Simulation summary

VASP (PBE+U) gives the Li–O complex in 400-nm-thick Ga₁₈In₁₈N₃₆ with a doping concentration of 1×10¹⁷ cm⁻³ a defect energy level relative to the valence band maximum of 0.6798 eV, a log10 of the trap-assisted (SRH) recombination lifetime of -9.39 s and an open-circuit voltage V_oc of 1.12 V.
DFT (r2SCAN) gives the vanadium rhodium boride VRh₂B₂ (No. 144) (remark: the magnetic order is undecided) a largest atom-resolved magnetic moment of 0.62 μ_B, a μ_0M_s of 0.00 T, a magnitude of the spin polarisation P at the Fermi energy of 0.0 % and a magnetic energy difference ΔE = E_other − E_FM (lowest-energy other order) of -4 meV per magnetic atom.
rev-vdW-DF2 predicts that w-boron nitride has an a-axis lattice constant of 2.551 Å, a unit-cell edge length c of 4.221 Å, a density of 3.464 g/cm^3, an average distance from each atom to its closest neighbor of 1.565 Å and a smallest separation between any boron atom and another atom of 1.565 Å. In experiments on it, a = 2.55 Å (wurtzite, 300 K) and the density is 3.47 g/cm³ (wurtzite, calculated from X-ray data).
r²SCAN+rVV10 predicts that PdZrSe2S2 (P-3m1) (temperature: 300) has a maximum over directions of the lattice thermal conductivity (LTC) at 300 K using r²SCAN with a dispersion correction of 28.2 W m⁻¹ K⁻¹, a lattice thermal conductivity along the least conductive direction at 300 K (BTE, r2SCAN) of 1.14 W m⁻¹ K⁻¹, a ratio of the largest to the smallest principal lattice thermal conductivity at 300 K in r2SCAN with van der Waals interactions of 24.9, an average lattice thermal conductivity κ_L at 300 K without isotope scattering (Boltzmann transport equation, r2SCAN) of 20.32 W m⁻¹ K⁻¹, a mode-averaged phonon linewidth normalized by frequency at 300 K in r2SCAN with van der Waals corrections of 1.9 % and an off-diagonal share of the lattice thermal conductivity at 300 K from r2SCAN Boltzmann transport of 0.0 %.
DFT (PBEsol) predicts that ordered Mg₀.₅Cd₀.₅S (No. 156) (ε_[0001] = -1.5%, uniaxial) has an atomic volume of 23.5 Å3/atom.
DFT (PBEsol) gives RuCuTi₂ intermetallic (No. 123) (remark: without LO-TO splitting) a highest-frequency Γ mode without LO–TO splitting of 318 1/cm.
rev-vdW-DF2 gives L12 LaPd3 (Pm-3m) a density of states N(E) averaged over approximately E_F ± 0.2 eV of 0.241 states/eV per atom.
isotropic Eliashberg theory in PBEsol gives Tc₆RuRh intermetallic (No. 187) an isotropic Migdal–Eliashberg critical temperature of 5.3 K.
DFT (PBEsol) predicts that L12 Ir₃Zr has an atomic volume of 15.2 Å3/atom. As measured, Ir3Zr (Pm-3m) has a volume of 15.33 Å³/atom (diffraction).
DFT (r2SCAN) predicts that the strontium iridium sulfide SrIr₂S₄ (No. 227) has a net magnetic moment μ of 0.00 μB per atom.
r²SCAN+rVV10 predicts that sodium hexachlorohafnate (Na₂HfCl₆) (No. 162) has an atomic volume of 25.9 Å3/atom.
DFT (r2SCAN) gives the radium lead fluoride Ra₂PbF₆ (No. 71) a ΔE_f of -3.55 eV/atom.
DFT (PBEsol) predicts that zirconium monotelluride (ZrTe) (No. 187) (ε_[0001] = -2.4%, uniaxial) has a theoretical E_g of 0.00 eV.
revPBE predicts that rock-salt barium sulfide has an electron effective mass m* of 0.46 m0.
Boltzmann equation in PET-MAD, on a structure that the potential relaxed and DFT didn't gives CsNa2TaO4 (P63cm) (temperature: 300) a MLIP-predicted mean relative line width of the phonon modes at 300 K from the Peierls-Boltzmann equation of 20.7 %.
hybrid DFT (HSE06) predicts that arsenopyrite-type AsOsS has a theoretical lowest direct bandgap of 1.63 eV.